{"compound": "Ca2LaMg2Si2O12As", "space_group": "I41/acd", "method": "a hybrid's calculation of manganese's light (HSE06 ΔSCF on r²SCAN+U's structure, scaled to measurement)", "photon energy of Mn(II) emission [eV]": 1.59}
{"compound": "F-43m InP(110) on an I4/mmm XeF2(101) substrate", "method": "r²SCAN+rVV10", "W_sep [J/m2]": 1.12, "minimum distance across the interface d_min [Å]": 2.00, "interface dipole [eV]": -0.640}
{"compound": "praseodymium rhodium germanide (PrRhGe)", "space_group": "Pnma", "method": "r2SCAN", "mean Pr Bader volume [Å^3]": 19.9, "mean Rh Bader volume [Å^3]": 21.6, "mean Ge Bader volume [Å^3]": 19.4}
{"compound": "Y2PTe", "space_group": "P63/mmc", "method": "r²SCAN+rVV10", "bulk elastic modulus [GPa]": 80}
{"compound": "iron ruthenium sulfide (Fe8RuS8)", "space_group": "Fm-3m", "method": "HSE06", "calculated direct band gap [eV]": 0.98}
{"compound": "CuNiF6", "space_group": "R-3", "system": "element: Ni", "method": "r²SCAN+U+V (U and V by linear response)", "highest r2SCAN+U+V on-site magnetic moment [μB]": 1.24}
{"compound": "Ba3P2Se4O4", "space_group": "P-1", "method": "r²SCAN+SOC", "spin splitting ΔEVB [meV]": 0.00, "valence-band spin-splitting constant [eV Å]": 0.00, "CB spin splitting [meV]": 0.00, "spin-splitting coefficient α for conduction electrons [eV Å]": 0.00}
{"compound": "MgAu2GeTe4", "space_group": "I-42m", "method": "r2SCAN", "E_f [eV per atom]": -0.25}
{"compound": "yttrium manganese iridium silicide (YMnIrSi2)", "space_group": "I-4m2", "method": "r²SCAN+SOC", "anisotropy constant K [MJ/m³]": 1.45, "MAE [meV per magnetic atom]": 0.74}
{"compound": "InAgSeS", "space_group": "Cc", "system": "Ag antisite on the In site (Ag_In)", "method": "r²SCAN+rVV10 with HSE06 band edges", "remark": "further charges may be stable", "(-/2-) thermodynamic transition level above the valence band edge [eV]": 1.08, "(-/2-) thermodynamic transition level below the conduction band edge [eV]": 0.14}
{"compound": "Zr3Fe5Al", "space_group": "P63/mcm", "method": "r2SCAN", "cell volume per atom [Å3/atom]": 15.1}
{"compound": "calcium vanadium oxide (Ca2VO3)", "space_group": "Immm", "system": "uniaxial [010] strain of +1.6%, laterally clamped", "method": "r2SCAN", "highest Gamma-point phonon wavenumber of the calculated cell [1/cm]": 499.1, "largest on-site spin moment [μB]": 2.344, "strain energy [meV per atom]": 2.639, "axial stress under uniaxial loading (tensile positive) [GPa]": 4.173}
{"compound": "B1 ZrN", "system": "under biaxial strain of -1.6% in the (111) plane", "method": "r2SCAN", "min. optical phonon freq. at Γ (imag. as negative) [1/cm]": 498.2}
{"compound": "C5H4CuN2O4", "space_group": "P21/c", "method": "r²SCAN+rVV10", "ΔE_hull [meV per atom]": 166, "cohesive energy [eV per atom]": 5.10, "density ρ [g/cm³]": 2.30}
{"compound": "sodium neodymium oxide (NaNdO2)", "space_group": "I41/amd", "system": "(101) surface, terminated by Na over O, from the bulk band edges", "method": "HSE06", "remark": "4f levels left out", "surface EA [eV]": 0.52}
{"compound": "ordered Mg0.5Cd0.25Zn0.25O", "space_group": "R-3m", "system": "uniaxial [0001] strain of +3%, laterally clamped", "method": "PBEsol", "average distance from each atom to its closest neighbor [Å]": 2.171, "shortest Mg–X distance (X in the first shell) [Å]": 2.134, "longest Mg–X distance (X = first-shell neighbor) [Å]": 2.150}
{"compound": "MnPd3Ga2 intermetallic", "space_group": "P2/m", "method": "r2SCAN", "ρλ along the worst axis [×10⁻¹⁶ Ω m²]": 22.4}
{"compound": "lanthanum gallium oxide (LaGaO3)", "space_group": "I4/mcm", "system": "positive charge carriers (holes)", "method": "HSE06+SOC", "Seebeck coefficient at 600 K and a carrier concentration of 1e+18 cm⁻³ [μV K⁻¹]": 786, "Seebeck coefficient at 600 K and a carrier concentration of 1e+19 cm⁻³ [μV K⁻¹]": 589, "Seebeck coefficient at 600 K and a carrier concentration of 1e+20 cm⁻³ [μV K⁻¹]": 398, "Seebeck coefficient at 600 K and a carrier concentration of 1e+21 cm⁻³ [μV K⁻¹]": 237}
{"compound": "MoCuAl4 intermetallic", "space_group": "P4/mmm", "system": "(101) surface, 10.1 Å thin film", "method": "PBEsol", "workfunction [eV]": 4.42}
{"compound": "monoclinic Cr3Te4", "method": "r²SCAN+rVV10", "vibrational free energy at 50 K [meV per atom]": 25, "vibrational free energy at 100 K [meV per atom]": 20, "vibrational free energy at 200 K [meV per atom]": -3, "vibrational free energy at 298 K [meV per atom]": -37, "vibrational free energy at 600 K [meV per atom]": -186, "vibrational free energy at 1000 K [meV per atom]": -444}
{"compound": "Li2HPO3·H2O", "space_group": "P21/c", "system": "Ca on Li's site, site 4e at 0.19 0.68 0.61", "method": "r²SCAN+rVV10 with HSE06 band edges", "(+/-) thermodynamic transition level above the valence band edge [eV]": 5.51, "(+/-) thermodynamic transition level below the conduction band edge [eV]": 2.40}
{"compound": "Li4Ga3Si3O12Cl", "space_group": "P-43n", "system": "at 600 K", "method": "r2SCAN", "third-order anharmonic force in classically sampled thermal configurations as a percent of the harmonic force": 21, "four-phonon share of heat-carrying phonon scattering in per cent": 12, "coherences' conductivity κC as a percentage of total lattice thermal conductivity": 16}
{"compound": "potassium technetium fluoride (KTcF8)", "space_group": "P4/nmm", "method": "r2SCAN", "ΔE_hull [meV per atom]": 0.0, "cohesive energy [eV per atom]": 3.63, "density ρ [g/cm³]": 3.65}
{"compound": "kesterite ZnAg2GeS4", "method": "derived from AMSET without the carriers' screening of phonons (r²SCAN's bands fitted to HSE06's, with spin-orbit coupling), and from the phonons' Boltzmann equation (r²SCAN)", "p-type zT_max at 600 K with κ_lat extrapolated from 300 K": 1.048}